Calculated properties

Within r²SCAN, tetragonal Mg2Sc3Ag (space group P4/mmm, #123) is found to have a near-Fermi-level density of states (DOS, window half-width ≈ 0.4 eV) of 0.943 states/eV per atom.
Within r²SCAN, monoclinic LiCa2SiN3 (space group P21/c, #14) (at 300 K) is found to have a frequency at 50% cumulative lattice thermal conductivity of 66 cm⁻¹ and a frequency at 90% cumulative lattice thermal conductivity of 243 cm⁻¹.
Within r²SCAN, hexagonal YMgPt2P2 (space group P63/mmc, #194) is found to have a principal EFG component V_zz at the P site of -1.75 ×10²¹ V/m² and a (V_xx − V_yy)/V_zz at the P site of 0.00.
tetragonal HgGa2SnAs4 (space group I-42m, #121) (temperature: 300, grain: 50) was studied in Boltzmann equation in PET-MAD, on a structure that the potential relaxed and DFT didn't, where its mean LTC in 50 nm grains at 300 K from Boltzmann transport calculations using a machine-learned force field equals 2.40 W/m-K.
orthorhombic Pd4AgZn3 (space group Pmmm, #47) was studied in r²SCAN, where its single-crystal elastic constant C44 equals 44.5 GPa, its single-crystal elastic constant C55 equals 87.0 GPa and its single-crystal elastic constant C66 equals 82.6 GPa.
monoclinic IrAt3 (space group C2/m, #12) was studied in r²SCAN+rVV10 shifted to the HSE06 gap, where its calculated E_onset − E_g equals 0.27 eV, its E_onset (direct absorption, α = 10/μm) equals 2.21 eV, its direct absorption coefficient at 589 nm equals 5.4 per μm and its ideal solar cell efficiency for a 0.5 μm thick absorber with direct absorption only equals 19.7 %.
Within HSE06, monoclinic Ca2CrNbO6 (space group P21/c, #14) is found to have a max. abs. magnetic moment per Cr atom (within atomic spheres) of 2.43 μB.
Ba3Sr2CaO6 (space group C2/m) was studied in r²SCAN, where its ΔE(VB1–VB2) equals 0.01 eV.
P212121 BaGeO3(001) on F-43m GaP(110) was studied in r²SCAN+rVV10 with HSE06 band edges, where its E_v(BaGeO3) - E_v(GaP) equals -3.36 eV and its E_c(BaGeO3) - E_c(GaP) equals -0.0642 eV.
Within HSE06 + spin-orbit coupling, holes in RbInW2O8 (space group P-3m1) is found to have a S at carrier concentration 1e+18 cm⁻³ and T = 600 K of 818 μV K⁻¹, a S at carrier concentration 1e+19 cm⁻³ and T = 600 K of 620 μV K⁻¹, a S at carrier concentration 1e+20 cm⁻³ and T = 600 K of 422 μV K⁻¹ and a S at carrier concentration 1e+21 cm⁻³ and T = 600 K of 223 μV K⁻¹.
BaCuScTe2Se (space group Cmcm) was studied in r²SCAN+rVV10, where its hole mass along the a-axis equals 0.24 m0, its b-axis hole effective mass equals 0.74 m0 and its effective hole mass along the crystallographic c axis equals 1.0 m0.
monoclinic BaSrCa2Te4 (space group P2/m, #10) (at 300 K) was studied in r²SCAN+rVV10, where its κ_L equals 4.8 W/m-K, its isotopically pure lattice thermal conductivity equals 4.9 W/m-K, its lattice thermal conductivity including grain-boundary scattering (100 nm grains) equals 3.0 W/m-K, its lattice contribution to the thermal diffusivity equals 4.3 mm²/s, its C_V/V equals 1.13 MJ/(m³ K) and its heat-capacity-weighted mean anharmonic linewidth relative to frequency (%) equals 1.3.
tetragonal CaRhNiSi2 (space group I-4m2, #119) (-1.2% uniaxial strain along [110]) was studied in r²SCAN (remark: without LO-TO splitting), where its highest optical phonon frequency at Γ equals 383 cm⁻¹.
Within HSE06, tetragonal ordered In0.625Ga0.375Sb (space group I-4m2, #119) is found to have an electron effective mass of 0.02 m0.
3R-tungsten disulfide (space group R3m, #160) (+1% uniaxial strain along [1-100]) was studied in SevenNet-l3i5+D3(BJ) (machine-learned potential), where its average volume per atom equals 17.4 Å³/atom. Measurements on unstrained WS2 (R3m) find a volume of 17.74 Å³/atom (diffraction).
tetragonal YIn2Sn (space group P4/mmm, #123) was studied in r²SCAN, where its principal EFG component V_zz at the Y site equals 1.17 ×10²¹ V/m², its (V_xx − V_yy)/V_zz at the Y site equals 0.00, its principal EFG component V_zz at the In site equals 8.99 ×10²¹ V/m², its (V_xx − V_yy)/V_zz at the In site equals 0.47, its In quadrupolar coupling magnitude equals 168 MHz and its highest NQR transition frequency for In equals 27.5 MHz.